We ran r2SCAN+U on cubic quadruple perovskite Mn7SrO12 and found that its mean Bader basin volume (Sr) is 14.1 Å³, its mean Bader basin volume (Mn) is 8.0 Å³ and its mean Bader basin volume (O) is 11.2 Å³.

We ran r²SCAN on the (001) surface of orthorhombic InAuCa (space group Pnma) (top layer Ca, then Au) and found that its tensile surface stress averaged over directions is 0.6 N/m.

When monoclinic MnP2S6 (space group C2) is calculated with r2SCAN+rVV10, the elastic constant (C11) is 93.6 GPa, the elastic constant (C12) is 23.2 GPa, the elastic constant (C13) is 2.9 GPa, the elastic constant (C22) is 93.6 GPa, the elastic constant (C23) is 3.7 GPa and the elastic constant (C33) is 34.0 GPa.

When KCaFeCl5 (space group C2/c) is calculated with r2SCAN+U+rVV10, the energy above hull is 58 meV/atom and the density is 2.28 g/cm³.

We ran r²SCAN on tetragonal Ga5IrCa (space group P4/mmm) and found that its formation energy is -0.46 eV/atom.

When tetragonal InIr4La2Ge3 (space group P-4m2) is calculated with r²SCAN, the absorption of a small sphere in water (400 to 700 nm) is 15 μm²/μm³ and the absorption of a small sphere in water (700 to 1350 nm) is 5.7 μm²/μm³.

We ran r²SCAN on monoclinic SnIn2Cu2 (space group C2/c) and found that its elastic constant (C46) is 11.7 GPa.

When monoclinic Zn2Pt2Pd5 (space group Cc) is calculated with r²SCAN, the nearest neighbours (Pd–Pt) is 2.70 Å, the nearest neighbours (Pd–Zn) is 2.70 Å, the nearest neighbours (Pt–Pt) is 2.70 Å, the nearest neighbours (Pt–Zn) is 2.71 Å and the nearest neighbours (Pd–Pd) is 2.72 Å.

We ran r²SCAN on tetragonal Ga3Ir4MgCa2 (space group P-4m2) and found that its nearest neighbours (Ir–Ga) is 2.45 Å, its nearest neighbours (Mg–Ir) is 2.55 Å and its nearest neighbours (Ca–Ga) is 3.19 Å.

When orthorhombic Zn2Mg2S3Te (space group Amm2) is calculated with HSE06, the calculated smallest direct gap is 1.996 eV, the hole mass (harmonic mean over directions) is 0.439 m_e, the shear modulus (Hill average) is 23.46 GPa, the Young's modulus (Hill average) is 61.93 GPa, the Poisson's ratio (Hill average) is 0.320 and the longitudinal speed of sound in a polycrystal is 4.999 km/s.

When monoclinic Rb2AgS3C3N3 (space group P21/c) is calculated with r²SCAN, the distance to the next valence band is 0.00 eV.

When P on the Se site (next to 2 Hf and 1 V) in monoclinic V2ZrHf2Se10 (space group C2/m) (doped with 5% phosphorus) is calculated with vdW-DF2 (remark: doubtful: the cells may differ in a second way, such as a distortion that only some of them made, so their differences needn't come from the stated change), the density of states within about 0.4 eV of the Fermi level is 0.410 states/eV per atom, the spin polarisation near the Fermi level is 58.66 % and the net spin moment of the cell is 3.656 μB.

We ran r²SCAN on a vanadium gate on a-HfO2 (remark: a learned potential made the glass) and found that its work function of the parted electrode is 3.89 eV and its unrelaxed work of separation is 3.44 J/m².

When orthorhombic YGe2 (space group Cmmm) is calculated with r²SCAN (remark: metallic, and in good metals electrons carry most of the heat), the electronic thermal conductivity by Wiedemann Franz at 300 K is 13 W/(m K), the bulk over shear modulus is 2.40, the longitudinal sound speed is 4.41 km/s, the transverse sound speed is 2.28 km/s, the mean sound speed is 2.56 km/s, the Debye temperature is 274 K and the minimum lattice thermal conductivity is 0.65 W/(m K).

When monoclinic BN2S2OF7 (space group P21/m) is calculated with r2SCAN+rVV10 shifted to the HSE06 gap, the refractive index at long wavelengths is 1.51, the electronic permittivity is 2.29, the refractive index at 589 nm is 1.52, the birefringence at long wavelengths is 0.138, the birefringence at 589 nm is 0.145 and the Abbe number is 72.

When NASICON-type CaZr4P6O24 (for T = 300 K) is calculated with r²SCAN, the cubic forces at classical thermal displacements percent of harmonic is 13.

When p-type carriers in orthorhombic VScO4 (space group Cmcm) is calculated with HSE06 + spin-orbit coupling, the Seebeck coefficient at 600 K (doping 1e+18 per cm³) is 779 μV/K, the Seebeck coefficient at 600 K (doping 1e+19 per cm³) is 581 μV/K, the Seebeck coefficient at 600 K (doping 1e+20 per cm³) is 383 μV/K and the Seebeck coefficient at 600 K (doping 1e+21 per cm³) is 185 μV/K.

When SrInBi (space group Pnma) is calculated with r2SCAN+rVV10, the states at the Fermi level per eV per atom of its element (Sr 4d) is 0.094, the states at the Fermi level per eV per atom of its element (In 5s) is 0.057, the states at the Fermi level per eV per atom of its element (In 5p) is 0.15, the states at the Fermi level per eV per atom of its element (Bi 6s) is 0.017 and the states at the Fermi level per eV per atom of its element (Bi 6p) is 0.12.

When ZrPdAl (space group Amm2) is calculated with PBEsol, the volume is 16.8 Å³/atom.

When Re2Ru3Os2Ir5 (space group Amm2) is calculated with r²SCAN, the bulk modulus is 382 GPa.

We ran r2SCAN+rVV10 on the thallium (10-10)/1L-MoTe2 contact and found that its unrelaxed work of separation is 0.414 J/m², its spacing is 3.17 Å, its work function of the contact is 3.67 eV and its change of vacuum level on adding the sheet is 0.383 eV.

We ran r²SCAN on the (211) surface of cubic YCa7F16 (space group Fm-3m) (remark: may be polar) and found that its surface energy is 0.59 J/m2.

When monoclinic CuCaBaF7 (space group P21/c) is calculated with r²SCAN, the electron mass (along a) is 12 m_e.

When Heusler FeCo2Si (uniaxial strain ε = -2.4% along [001]) is calculated with PBEsol, the net magnetic moment is 1.30 μB/atom. In experiments on unstrained FeCo2Si (L2_1 Heusler, Fm-3m), the saturation moment per atom is 1.492 μB (5 K, SQUID magnetometry).